Simulation summary

- Al₂GaMn (I4/mmm): PBEsol+SOC density of states within about 0.2 eV of the Fermi level 0.357 states/eV per atom, largest spin moment on one atom 1.915 μB, largest orbital moment on one atom, in size 0.008 μB
- Zr5Si2Te (I4/mcm): r²SCAN resistivity times mean free path along worst axis 22.7 ×10⁻¹⁶ Ω m²
- AlAu₂LaGe (P4/nmm): r²SCAN absorption of a small sphere in water (400 to 700 nm) 17 μm²/μm³, absorption of a small sphere in water (700 to 1350 nm) 7.5 μm²/μm³
- rock-salt PbTe (Fm-3m): r2SCAN and r2SCAN+rVV10 static dielectric constant 278.0 [measured: static permittivity 400 (Lyddane-Sachs-Teller relation with measured phonon frequencies)]
- AgP₁₅ (P1̄): r2SCAN+rVV10 field gradient Vzz (Ag) -7.42 ×10²¹ V/m², field gradient's asymmetry (Ag) 0.55
- SrAuZn (C2/m): r²SCAN states at the Fermi level per eV per atom of its element (Sr 4d) 0.61, states at the Fermi level per eV per atom of its element (Au 5d) 0.048, states at the Fermi level per eV per atom of its element (Zn 3d) 0.005
- La3RuSn (Pm-3m), at 4 GPa: PET-OMat-S (machine-learned potential) volume 30.2 Å³ per atom
- Pb₂CaRb₃F₉ (P3̄m1): HSE06 calculated band gap 5.27 eV
- FeNi₃La₄O₁₂ (P1̄): r2SCAN+U site moments (Fe) 3.65 μB
- NaRbPoCl₆ (P312): r2SCAN+rVV10 mean Bader basin volume (Rb) 29.1 Å³, mean Bader basin volume (Na) 9.0 Å³, mean Bader basin volume (Po) 18.6 Å³, mean Bader basin volume (Cl) 36.5 Å³
- Y₄SiSbSe₂ (P2/m), 121Sb Mössbauer effect: r2SCAN+rVV10 isomer shift against InSb (Sb) 1.60 mm/s, quadrupole coupling (Sb) -0.89 mm/s, field gradient Vzz (Sb) 2.02 ×10²¹ V/m², field gradient's asymmetry (Sb) 0.49
- LuSF (R3̄m), p-type carriers: HSE06+SOC Seebeck coefficient at 600 K (doping 1e+18 per cm³) 588 μV/K, Seebeck coefficient at 600 K (doping 1e+19 per cm³) 392 μV/K, Seebeck coefficient at 600 K (doping 1e+20 per cm³) 216 μV/K, Seebeck coefficient at 600 K (doping 1e+21 per cm³) 82 μV/K